Simulation summary

r²SCAN gives a cubic V₂CrAl(2 1 0) slab (F4̄3m) a surface energy of 2.24 J/m².
r2SCAN+rVV10 gives hexagonal BaLaS₂ (P6₃/mmc) a volume of 28.3 Å³ per atom.
r²SCAN gives orthorhombic ThOs₂B₂ (Fddd) an interband ε2 (0.5 eV) of 29, an interband ε2 (0.75 eV) of 18, an interband ε2 (1 eV) of 16, an interband ε2 (1.25 eV) of 17, an interband ε2 (1.5 eV) of 20 and an interband ε2 (2 eV) of 25.
r²SCAN predicts that amorphous W35Ni25P25B15 (remark: a learned potential made the glass; this method failed its lab check) has a total thermal conductivity at 300 K of 3.76 W/(m K), an electronic thermal conductivity at 300 K of 3.31 W/(m K) and a vibrational thermal conductivity at 300 K of 0.45 W/(m K).
r2SCAN with HSE06 band edges gives a V_{Te} center in tetragonal LaAgOTe (P4/nmm) (optimal growth conditions for forming the defect) a formation energy with Fermi level at valence band top (charge +2) of 1.05 eV, a formation energy with Fermi level at valence band top (charge +1) of 1.56 eV, a formation energy with Fermi level at valence band top (charge 0) of 1.86 eV and a formation energy with Fermi level at valence band top (charge -1) of 3.63 eV.
r²SCAN predicts that tetragonal Ti₂In₅ (P4/mbm) has a reflectance (450 nm) of 51 %, a reflectance (550 nm) of 53 %, a reflectance (633 nm) of 56 % and a reflectance (650 nm) of 56 %.
r²SCAN predicts that rhombohedral Li₂PaSbO₆ (R3̄) has a nearest neighbours (Li–O) of 1.96 Å, a nearest neighbours (Sb–O) of 1.99 Å and a nearest neighbours (Pa–O) of 2.18 Å.
derived from AMSET without the carriers' screening of phonons (r2SCAN's bands fitted to HSE06's, with spin-orbit coupling), and from the phonons' Boltzmann equation (r2SCAN) predicts that wurtsalt ZnZrN₂ (P3m1) has a peak figure of merit with holes at 600 K for the lattice scaled from 300 K of 0.134.
r²SCAN gives orthorhombic Ni₈Al₂P (Immm) a mean Bader basin volume (Ni) of 12.6 Å³, a mean Bader basin volume (Al) of 5.2 Å³ and a mean Bader basin volume (P) of 12.1 Å³.
r2SCAN+rVV10 gives a chalcopyrite MgSnSb₂(0 0 1) slab (terminated by a half layer of Sb, with MgSn beneath) a surface energy of 0.66 J/m².
r²SCAN predicts that TiPd4Al (C2/m) has a unscreened plasma energy of free electrons of 4.32 eV, a least unscreened plasma energy over polarisations of 3.78 eV, a sunlight absorbed by an opaque piece of 42 %, a daylight through a 10 nm film of 22 %, a width of hyperbolic range of 0.00 eV and a mean interband ε2 from 800 to 2500 nm of 35.
HSE06 + spin-orbit coupling gives hole transport in alpha-Li₇VN₄ a Seebeck coefficient at 600 K (doping 1e+18 per cm³) of 614 μV/K, a Seebeck coefficient at 600 K (doping 1e+19 per cm³) of 417 μV/K, a Seebeck coefficient at 600 K (doping 1e+20 per cm³) of 226 μV/K and a Seebeck coefficient at 600 K (doping 1e+21 per cm³) of 83 μV/K.
MS1 predicts that orthorhombic LaAuIn₂Si (Imm2) (remark: doubtful: it includes the strain energy of another functional's geometry) has a formation energy of -0.43 eV per atom.
HSE predicts that tetragonal NbSiTe (P4/nmm) has a theoretical band gap of 0.00 eV.
HSE predicts that chalcopyrite MgGeP₂ has a theoretical smallest direct gap of 2.127 eV, a hole mass (harmonic mean over directions) of 0.305 m_e and a median energy of the optical transitions of 5.393 eV. In experiments on MgGeP2 (sphalerite, F-43m), the band gap is 2.0 eV.
r²SCAN gives a neutral V_{Zn} center in orthorhombic MgZn₃O₄ (Pmn2₁) (Wyckoff position 4b (0.25, 0.33, 0.5), in the Zn-rich limit) a unrelaxed formation energy of 6.96 eV and a change of net moment of 2 μB.
SevenNet-l3i5 (machine-learned potential) predicts that rhombohedral CdPb₃SeTe₃ (R3m) has a lowest optical phonon at the zone centre (negative if imaginary) of 30.05 cm⁻¹.
r²SCAN predicts that monoclinic Ti₄VN₃ (C2/m) has a volume of 11.3 Å³ per atom.
GGA-PBEsol predicts that cubic MnTiF₆ (Fm3̄m) (under biaxial strain of -1.5% in the (111) plane, other dimensions fixed) has a net magnetic moment of 0.62 μB per atom.
GGA-PBEsol predicts that monoclinic GaAl₆Sb₃As₄ (C2/m) has a volume of 20.3 Å³ per atom.
r²SCAN predicts that trigonal KPtTeO₆ (P312) has a spin polarisation of current of -100 %.
r²SCAN gives tetragonal YCoRuP₂ (I4̄m2) a states at the Fermi level per eV per atom of its element (Y 4d) of 0.46, a states at the Fermi level per eV per atom of its element (Co 3d) of 0.60, a states at the Fermi level per eV per atom of its element (Ru 4d) of 0.53 and a states at the Fermi level per eV per atom of its element (P 3p) of 0.15.
r²SCAN predicts that rhombohedral Ti₂Pd₃In₂ (R3̄m) has a wavelength (dip in reflectance) of 450 nm and a reflectance (dip in reflectance) of 45 %.
r2SCAN+DMFT at 600 K with a fixed double counting predicts that trigonal Ti₃Nb₂Mn₆Al (P3̄m1) (double counting: fixed, bands: r2scan, kelvin: 600) has a magnetic ions' share of the states at the poorer edge of the gap by DMFT, taken as 0 if there is no gap or a wide band sets it of 0.00 %.
r2SCAN with hybrid band edges predicts that amorphous Lu0.7Si0.3O1.65 on InGaAs2 (remark: a learned potential made the glass; this method failed its lab check) has an electron barrier of 3.124 eV and a hole barrier of 2.944 eV.
r2SCAN+rVV10 predicts that the tetragonal TiAl₃(001)/hexagonal PbI₂(0001) [4H polytype] interface has a shortest distance across of 2.86 Å.
r²SCAN predicts that the (0001) surface of LiNbO2 (P63/mmc) (ending in half a plane of Li over O, from the bulk band edges) (remark: The ionisation energy lies outside the usual range, so it may be wrong) has a surface ionization energy of 1.24 eV.
HSE06 + spin-orbit coupling gives monoclinic SrSnSe₂ (Cm) a undoped Seebeck coefficient (300 K) of 89 μV/K, a undoped Seebeck coefficient (600 K) of 25 μV/K and a undoped Seebeck coefficient (900 K) of 4 μV/K.
B3LYP gives jalpaite (Ag₃CuS₂) (geometry: r2SCAN) a theoretical band gap of 1.28 eV. Experiment gives it a band gap of 1.05 eV (room-temperature tetragonal, powder, 300 K, diffuse reflectance).
r²SCAN predicts that orthorhombic Na₂H₄O₂BrI (Pmm2) (remark: doubtful) has a hole mass (harmonic mean over directions) of 1.062 m_e.
r2SCAN+U gives trigonal Ba₃MnRu₂O₉ (P3̄m1) (temp. 300 K) a median free path (heat carriers) of 27 nm, a median speed (heat carriers) of 3.0 km/s and a median lifetime (heat carriers) of 8.1 ps.
r²SCAN gives orthorhombic MgAg₁₄Al (Amm2) a theoretical band gap of 0.00 eV.